hexagonal HgS (P6_3mc), using the HgSe cell parameters / CAM-B3LYP / calculated smallest valence-to-conduction band gap at the same k-point: 2.549 eV; vs measured: unstrained HgS (red HgS, P3121): band gap = 2.1 eV
IrSbTe (Pmn21), on the lattice of IrAsTe / HSE06 / calculated smallest valence-to-conduction band gap at the same k-point: 1.530 eV
triclinic C10H12O8 (P-1), at 4 GPa / HSE06+D3 / calculated smallest valence-to-conduction band gap at the same k-point: 4.514 eV
YInI6 (C2), sheet, 2 layers / HISS / calculated smallest valence-to-conduction band gap at the same k-point: 3.059 eV
zinc blende GaSb (F-43m) / HSE06 / calculated smallest valence-to-conduction band gap at the same k-point: 0.818 eV; vs measured: band gap = 0.73 eV (zincblende, 300 K)
BaMgAsH (P3m1), (11-20) surface, 6.8 Å film / HISS / calculated smallest valence-to-conduction band gap at the same k-point: 2.556 eV
orthorhombic GeS2 (Fdd2), -0.8% [010] uniaxial strain / HSE06 / calculated smallest valence-to-conduction band gap at the same k-point: 3.583 eV / strain energy: 0.313 meV per atom / uniaxial stress (tension positive): -0.434 GPa
rutile SnO2 (P42/mnm) / GW (G0W0 from HSE06) / calculated smallest valence-to-conduction band gap at the same k-point: 3.548 eV; vs measured: band gap = 3.6 eV (300 K, optical)
tetragonal TiSnTe4 (I-4) / HISS+SOC / calculated smallest valence-to-conduction band gap at the same k-point: 1.137 eV
monoclinic C3BrN (P2_1/m) / HSE06+D3 / calculated smallest valence-to-conduction band gap at the same k-point: 4.959 eV / hole conductivity effective mass (directional harmonic mean): 1.643 m_0
tetragonal MgAg2SiSe4 (I-42m), +3% [001] uniaxial strain / r²SCAN+SOC / calculated smallest valence-to-conduction band gap at the same k-point: 1.212 eV
6H-ZnS, ε_biax = +2% in the (10-10) plane, all other strains zero / PBEsol / calculated smallest valence-to-conduction band gap at the same k-point: 1.872 eV; vs measured: unstrained ZnS (6H, P63mc): band gap = 3.84 eV